We ran DFT-r2SCAN on KCu2NbS4 (Ama2) and found that its calculated least direct gap is 1.98 eV.
When ThGeO4 (I41/a) is calculated with DFT-r2SCAN, the calculated least direct gap is 4.88 eV.
When Sm4PdO7 (P-1, #2) is calculated with DFT-HSE06 (remark: 4f levels left out), the calculated least direct gap is 2.88 eV and the calculated band gap with spin-orbit coupling is 2.75 eV.
When TlFeO2 (P21, #4) is calculated with r²SCAN+U, the calculated least direct gap is 2.60 eV.
We ran DFT-HSE06 on Ag2CuBr3 (P3m1, #156) and found that its calculated least direct gap is 1.96 eV and its calculated band gap with spin-orbit coupling is 1.95 eV.
We ran GW (G₀W₀@r²SCAN) on MnSn(BO3)2 (R-3) and found that its calculated least direct gap is 4.82 eV, its calculated band gap with spin-orbit coupling is 4.83 eV, its quasiparticle weight at valence top is 0.77 and its quasiparticle weight at conduction bottom is 0.83.
When LiSr3TcO6 (R-3c, #167) is calculated with DFT-HSE06, the calculated least direct gap is 1.67 eV.
When ZnPdTeO6 (P-31c, #163) is calculated with GW (G₀W₀@r²SCAN), the calculated least direct gap is 3.32 eV, the quasiparticle weight at valence top is 0.73, the quasiparticle weight at conduction bottom is 0.75, the calculated band gap with spin-orbit coupling is 3.27 eV and the calculated least direct gap with spin-orbit coupling is 3.32 eV.
When Yb2AmTaO6 (P21/c, #14) is calculated with DFT-HSE06, the calculated least direct gap is 0.67 eV.
When Gd2GeO5 (P21/c, #14) is calculated with DFT-HSE06, the calculated least direct gap is 5.63 eV.
We ran DFT-HSE06 on CsLaTe2 (P63/mmc, #194) and found that its calculated least direct gap is 2.73 eV, its calculated band gap with spin-orbit coupling is 1.97 eV and its calculated least direct gap with spin-orbit coupling is 2.49 eV.
When CdI2-type MgI2 (P-3m1) is calculated with DFT-HSE06, the calculated least direct gap is 4.74 eV, the calculated band gap with spin-orbit coupling is 4.09 eV and the calculated least direct gap with spin-orbit coupling is 4.37 eV.
When TlCaSCl (R3m) is calculated with DFT-HSE06, the calculated least direct gap is 3.85 eV, the calculated band gap with spin-orbit coupling is 3.14 eV and the calculated least direct gap with spin-orbit coupling is 3.73 eV.
We ran r²SCAN+U on K3Zn2CoF9 (P-3m1) and found that its calculated least direct gap is 3.99 eV.
We ran DFT-HSE06 on KHg2(SO3)Cl3 (Cmc21, #36) and found that its calculated least direct gap is 4.11 eV, its calculated band gap with spin-orbit coupling is 3.92 eV and its calculated least direct gap with spin-orbit coupling is 4.12 eV.
When CaIn2I4 (C2/m, #12) is calculated with DFT-HSE06, the calculated least direct gap is 3.04 eV, the calculated band gap with spin-orbit coupling is 2.80 eV and the calculated least direct gap with spin-orbit coupling is 2.96 eV.
When Tl3BiS3 (P21/m, #11) is calculated with DFT-HSE06, the calculated least direct gap is 1.23 eV, the calculated band gap with spin-orbit coupling is 0.87 eV and the calculated least direct gap with spin-orbit coupling is 0.94 eV.
We ran r²SCAN+U on SrFe2F6 (C2/m, #12) and found that its calculated least direct gap is 2.98 eV.
When Li2ReO3 (R-3c, #167) is calculated with DFT-HSE06, the calculated least direct gap is 2.78 eV.
When K2Cu2MgCl6 (C2/m, #12) is calculated with DFT-HSE06, the calculated least direct gap is 3.75 eV and the calculated band gap with spin-orbit coupling is 3.73 eV.
We ran DFT-HSE06 on Cs7Ni4F15 (P21/c, #14) and found that its calculated least direct gap is 6.21 eV.
We ran r²SCAN+rVV10 on C12H15NO5S (P21, #4) and found that its calculated least direct gap is 4.61 eV.
We ran DFT-HSE06 on Bi4MgS7 (P-3m1, #164) and found that its calculated least direct gap is 1.39 eV.
When CoIrO4 (Cmmm) is calculated with DFT-HSE06, the calculated least direct gap is 0.79 eV.
As measured, PbBiO2Cl (Cmcm) has an optical gap of 2.45 eV (at an unstated temperature, by diffuse reflectance, on a powder). When perite PbBiO2Cl (geometry optimized with r2SCAN) is calculated with QSGW, the calculated least direct gap is 4.43 eV.
When SmYNCl3 (C2/m, #12) is calculated with DFT-HSE06 (remark: 4f levels left out), the calculated least direct gap is 3.84 eV.
When Sr2MgTeO6 (I4/m, #87) is calculated with r²SCAN+U+rVV10, the calculated least direct gap is 3.59 eV.
When Ce6OsBr10 (P-1, #2) is calculated with r²SCAN+U, the calculated least direct gap is 0.43 eV and the calculated band gap with spin-orbit coupling is 0.42 eV.
As measured, Gd2Ti2O5S2 (I4/mmm) has a band gap of 1.88 eV (powder, diffuse reflectance edge). We ran DFT-HSE06 on Gd2Ti2O5S2 (I4/mmm) and found that its calculated least direct gap is 1.98 eV and its calculated band gap with spin-orbit coupling is 1.91 eV.
When MgS (magnesium monosulfide) (Pmmn, #59) is calculated with DFT-HSE06, the calculated least direct gap is 4.44 eV and the calculated band gap with spin-orbit coupling is 4.43 eV.
When PbTcCl6 (C2/m) is calculated with DFT-HSE06, the calculated least direct gap is 2.89 eV.
When Tb3Fe5O12 (Ia-3d) is calculated with PBE0 (remark: 4f levels left out), the calculated least direct gap is 4.08 eV.